GdYO2Br2 [P4mm] / r2SCAN+rVV10 / hole mass (in the ab plane): 2.2 m_e / hole mass (along c): 1.2 m_e
Sr2TaMoO6 [P21/c, monoclinic] / r2SCAN+U / gap slope with pressure: -17.4 meV/GPa / theoretical gap slope with log volume: 2.99 eV / theoretical least direct gap slope with log volume: 2.66 eV / log moment slope with log volume: 0.20 / hydrostatic bulk modulus: 171 GPa
KHgF [P4/nmm, tetragonal] / r2SCAN+rVV10 / energy above hull: 107 meV/atom / cohesive energy: 2.72 eV/atom / density: 6.22 g/cm³ / formation energy with spin-orbit coupling: -1.850 eV/atom
ScVO4 [P2/c] / DFT-HSE06 / theoretical band gap: 3.38 eV; vs experimental value: ScVO4 (I41/amd): optical gap = 3.49 eV (77 K, lowest band of the luminescence excitation spectrum)
HfTa2TiO8 [Cm], N substituting for O (site 4 of 8), 1 in 24 / DFT-PBEsol (remark: doubtful: the cell isn't fully relaxed) / density of states within about 0.4 eV of the Fermi level: 0.240 states/eV per atom
HfFeIrTl [F-43m] / DFT-HSE06 / longitudinal speed of sound in a polycrystal: 4.538 km/s / transverse speed of sound in a polycrystal: 2.523 km/s / elastic Debye temperature: 329.4 K
rhombohedral cadmium cyanamide (11-20)/orthorhombic AlInN2 (100) [wurtzite (11-20)] / r2SCAN+rVV10 with HSE06 band edges / valence offset (film less substrate): -0.789 eV / conduction offset (film less substrate): 0.293 eV
non-crystalline Si0.75Al0.15Zr0.1O1.925 / DFT-r2SCAN (remark: a learned potential made the glass) / static dielectric constant: 5.267
V2FeB2 [P4/mbm] / DFT-r2SCAN / log moment slope with log volume: 1.73 / hydrostatic bulk modulus: 261 GPa
Ti2CoRh [Fm-3m, cubic] / DFT-r2SCAN / unscreened plasma energy of free electrons: 4.16 eV / lowest plasmon: 12.61 eV / sunlight absorbed by an opaque piece: 46 % / daylight through a 10 nm film: 20 % / mean interband ε2 from 800 to 2500 nm: 32
ScMoF6 [Fm-3m] / r2SCAN+U / distance to the next valence band of its spin: 0.04 eV
interstitial H atom at the Si0.5Ge0.5-on-Si(111) interface, sheet concentration of 0.65×10¹⁴ atoms/cm² / DFT-r2SCAN (remark: the alloy is an ordered stand-in) / segregation energy (from the interior of Si): 0.00 eV / segregation energy (from the interior of Si0.5Ge0.5): -0.01 eV
ordered Cd0.6Mg0.4S0.2Te0.8 [R3m, rhombohedral] / DFT-r2SCAN / formation energy: -0.80 eV/atom
Cd2SeS [Pna21] / DFT-r2SCAN / formation energy: -0.79 eV/atom
RbOH·H2O [Cmc21, orthorhombic] / DFT-r2SCAN / switching barrier upper bound: 125 meV/atom / polar well depth upper bound: 125 meV/atom / ideal switching field upper bound: 132 MV/cm / non-polar reference's energy above the crystal: 125 meV/atom
CdNiRhF6 [P-31c] / DFT-HSE06 / sizes of the largest moments within atomic spheres (Ni): 1.76 μB / sizes of the largest moments within atomic spheres (Rh): 0.71 μB
Rb2In7Bi [P-4m2, tetragonal] / DFT-r2SCAN / electrons per atom (filled shells, Rb 4p): 6.0 / band centre from the Fermi level (filled shells, Rb 4p): -12.29 eV / electrons per atom (filled shells, In 5s): 1.2 / band centre from the Fermi level (filled shells, In 5s): -5.36 eV / electrons per atom (filled shells, In 5p): 2.0 / band centre from the Fermi level (filled shells, In 5p): -2.67 eV
SrBe2N2 [I4/mcm, tetragonal], Sr self-interstitial (Sr_i) / r2SCAN with HSE06 band edges / unpaired electrons (charge +2): 0.00 / unpaired electrons (charge +1): 1
Bi2Fe2Ga2O9 [Pbam, orthorhombic] / r2SCAN+U / percent change of axes for 1 percent of volume (a): 0.45 / percent change of axes for 1 percent of volume (b): 0.30 / percent change of axes for 1 percent of volume (c): 0.26
Cu2AuSbS4 [I-42m, tetragonal], n-type carriers / r2SCAN + SOC (remark: The undoped crystal's own electrons and holes change the coefficient by 10 μV/K or more up to 10²⁰ per cm³ at 300 K, up to 10²⁰ at 600 K and up to 10²¹ at 900 K, and the second set's often at heavier doping and lower temperature too. Those values, of which some even have their sign reversed, hang on the overlap, and on giving electrons and holes the same relaxation time. r2SCAN can close a real gap. HSE06 gives these bands a gap of 0.34 eV) / Seebeck coefficient at 600 K (doping 1e+18 per cm³): 7 μV/K / Seebeck coefficient at 600 K (doping 1e+19 per cm³): 0 μV/K / Seebeck coefficient at 600 K (doping 1e+20 per cm³): -54 μV/K / Seebeck coefficient at 600 K (doping 1e+21 per cm³): -63 μV/K
Ba2Ir2SnSi [P4mm], Ge substituting for Sn, 1 in 4 / DFT-PBEsol / density of states within about 0.4 eV of the Fermi level: 0.597 states/eV per atom
Mg4Pt3Au [P4/mmm, tetragonal] / DFT-r2SCAN / absorption of a small sphere in water (400 to 700 nm): 18 μm²/μm³ / absorption of a small sphere in water (700 to 1350 nm): 3.5 μm²/μm³
RbNa2AcI6 [R3, rhombohedral] / r2SCAN+rVV10 / energy above hull: 67 meV/atom / cohesive energy: 3.18 eV/atom / density: 4.23 g/cm³ / formation energy with spin-orbit coupling: -1.601 eV/atom
CaMgSb [I4/mmm, tetragonal], uniaxial ε_[001] = -3%, ε⊥ = 0 / r2SCAN+rVV10 / density of states within about 0.2 eV of the Fermi level: 0.213 states/eV per atom